Simulation summary

| formula | space group | case | method | remark | result | observed |
|---|---|---|---|---|---|---|
| rhombohedral AuGaS₂ | #166 | - | DFT (PBEsol) | - | volume 19.8 Å³ per atom | - |
| rhombohedral LiCuO₂ | #166 | - | r²SCAN+rVV10 | - | energy above competing phases 15 meV/atom | - |
| rock-salt ScSb | Fm-3m | at 1.5 GPa | DFT (PBEsol) | - | electron-phonon coupling constant λ 0.116; electrons' mean free path at 300 K 26.20 nm | - |
| B2 NiAl | #221 | P = 5 GPa | PET-OMAD-S (machine-learned potential) | - | volume 11.4 Å³ per atom | NiAl (Pm-3m) at ambient pressure: volume = 11.96 Å³/atom (diffraction) |
| tetragonal LiGaH₄ | #82 | - | DFT (r2SCAN) | - | volume 14.1 Å³ per atom | - |
| rhombohedral Tl₂NiMnO₆ | #146 | - | r²SCAN+U | - | density 9.18 g/cm³; energy above competing phases 38 meV/atom | - |
| tetragonal LaOCl | - | - | DFT (r2SCAN) | - | formation energy -3.51 eV per atom | formation enthalpy = -1014 kJ/mol (powder, average of published experimental values) |
| orthorhombic AuBSe₂ | #72 | - | r²SCAN+rVV10 | - | computed band gap 0.00 eV | - |
| GaAs | - | -1% isotropic strain within the (001) plane | DFT (PBEsol) | - | bulk modulus 74 GPa | unstrained GaAs (F-43m): bulk modulus = 76.9 GPa (extrapolated to 0 K) |
| cubic TiWCuNi | #216 | - | DFT (PBEsol) | - | lowest optical phonon at the zone centre (negative if imaginary) 58.40 cm⁻¹ | - |
| orthorhombic HgO | #63 | - | rev-vdW-DF2 | - | formation energy -0.34 eV per atom | HgO (montroydite, Pnma): formation enthalpy = -21.7 kcal/mol, or -0.471 eV/atom (red form) |
| monoclinic NbVF₆ | #14 | - | r²SCAN+rVV10 | - | magnetic moment 0.50 μB per atom | - |
| B2 ScAl | Pm-3m | - | DFT (PBEsol) | - | lattice constant a 3.345 Å; density 3.193 g/cm³; mean distance to the nearest neighbour 2.896 Å | a = 3.45 Å (CsCl type, 298 K) |
| monoclinic CsCoO₂ | #9 | - | r²SCAN+U | - | computed least direct gap 1.63 eV | - |
| orthorhombic SrAlF₅ | #19 | - | DFT (r2SCAN) | - | density 4.07 g/cm³; energy above competing phases 9 meV/atom; cohesive energy 5.44 eV/atom | - |
| LiV3O6 | Pnnm | double counting: following, kelvin: 600 | PBEsol+DMFT at 600 K | - | magnetic ions' share of the states at the poorer edge of the gap by DMFT, taken as 0 if there is no gap or a wide band sets it 76 % | - |
| rhombohedral Zr₃Nb₆Ge₂C₇ | #166 | - | r²SCAN, quasi-harmonic to first order | - | thermal expansion along c at 300 K by r2SCAN 12.7 10⁻⁶/K | - |
| RaThO3 | Pnma | - | DFT (r2SCAN) | - | volume 18.9 Å³ per atom | - |
| HfNbC2 | P4/mmm | - | DFT (PBE) | without LO-TO splitting | highest zone-center phonon 610 cm⁻¹ | - |
| CsI | - | thin (001)-oriented layer, ca. 12 Å thick, outermost cesium exchanged for silver | HSE06@PBE | - | ionization energy 7.12 eV | - |
| FeSi-type ZrSb | - | - | PBEsol, quasi-harmonic to first order | - | mean linear thermal expansion from 300 to 1000 K by PBEsol 9.2 10⁻⁶/K; mean linear thermal expansion at 300 K by PBEsol 8.8 10⁻⁶/K; mean Grüneisen parameter at 300 K by PBEsol 1.66 | - |
| hexagonal NbC | #194 | - | DFT (r2SCAN) | - | formation energy -0.53 eV per atom | NbC (fcc metal sublattice, Fm-3m): formation enthalpy = -140 kJ/mol (298 K) |
| alpha-Ca | - | - | revPBE | - | density of states within about 0.2 eV of the Fermi level 1.321 states/eV per atom; mean Fermi velocity 4.072 10⁵ m/s | - |
| Nb2C | P-3m1 | - | PET-OMAD, quasi-harmonic to first order (on a structure that the potential relaxed and DFT didn't) | - | mean linear thermal expansion at 300 K by a learned potential 4.9 10⁻⁶/K; mean linear thermal expansion from 300 to 1000 K by a learned potential 5.6 10⁻⁶/K; mean Grüneisen parameter at 300 K by a learned potential 1.15; thermal expansion along a at 300 K by a learned potential 5.9 10⁻⁶/K; thermal expansion along b at 300 K by a learned potential 5.9 10⁻⁶/K; thermal expansion along c at 300 K by a learned potential 2.9 10⁻⁶/K | Nb2C (phase not stated): linear thermal expansion coefficient = 7 10⁻⁶/K (285 to 463 K), linear thermal expansion coefficient = 8.7 10⁻⁶/K, linear thermal expansion coefficient = 8.7 10⁻⁶/K (along c) |